Computed values

| crystal | space group | case | theory | remark | result | lab value |
|---|---|---|---|---|---|---|
| In₂Sc₃Te₆ | C2/m | - | r²SCAN+rVV10 | - | DOS at the Fermi level (SOC included) 0.30 per eV per atom | - |
| 15R-ZnS | R3m | +4.5% biaxial strain in the (0001) plane | LDA | - | atomic volume 19.9 Å^3/atom | unstrained ZnS (15-layer polytype, R3m): volume = 19.85 Å³/atom (diffraction) |
| C₁₀H₈As₃O₆V | C2 | - | r²SCAN+D3(BJ) | - | calculated direct band gap 1.923 eV | - |
| rhombohedral bismuth | - | - | BEEF-vdW | without LO-TO splitting | highest-frequency Γ mode without LO–TO splitting 106 1/cm | highest zone-centre phonon = 100 cm⁻¹ (rhombohedral, inelastic neutron scattering) |
| Co₃OF₅ | Amm2 | - | r²SCAN+U | - | T_MFA 374 K; ΘCW -311 K | - |
| C₂₆H₂₂MnN₁₂ | P-1 | - | r²SCAN+rVV10 | - | logarithmic derivative of the magnetic moment with respect to volume -0.02; bulk modulus 12.9 GPa | - |
| Sn₂PdLa | Cmcm | - | r2SCAN | - | ratio of absorption cross-section to particle volume for a small sphere suspended in water at wavelengths of 400 to 700 nm 17 μm²/μm³; ratio of absorption cross-section to particle volume for a small sphere suspended in water at wavelengths of 700 to 1350 nm 6.6 μm²/μm³ | - |
| potassium hexafluoroantimonate (KSbF₆) | Fm-3m | - | HSE06 | doubtful: two programs disagree under PBEsol | average distance from the K site to its 6 nearest neighbors 2.655 Å | - |
| Rh₃TlCs₂F₁₂ | R-3m | - | r2SCAN | - | electric field gradient Vzz at Cs -6.23 ×10²¹ V/m²; EFG asymmetry parameter η at the Cs site 0.00; modulus of the cesium nuclear quadrupole coupling e²Qq/h 0.517 MHz; highest ν_NQR(Cs) 0.111 MHz; electric field gradient Vzz at Tl 6.09 ×10²¹ V/m²; EFG asymmetry parameter η at the Tl site 0.00 | - |
| AgCu₂YP₂ | P-3m1 | - | r2SCAN | - | formation enthalpy -0.63 eV atom⁻¹ | - |
| Mn₃NaRb₄Br₁₂ | Im-3m | - | r²SCAN+U+rVV10 | - | EFG asymmetry parameter η at the Mn site 0.00; modulus of the manganese nuclear quadrupole coupling e²Qq/h 28.4 MHz; highest ν_NQR(Mn) 8.51 MHz | - |
| zinc tin arsenide (110)/indium phosphide (110) stack | - | - | r²SCAN+rVV10 with HSE06 band edges | not checked against measurements | band offset VBM(ZnSnAs₂) − VBM(InP) 0.52 eV; band offset CBM(ZnSnAs₂) − CBM(InP) -0.22 eV | - |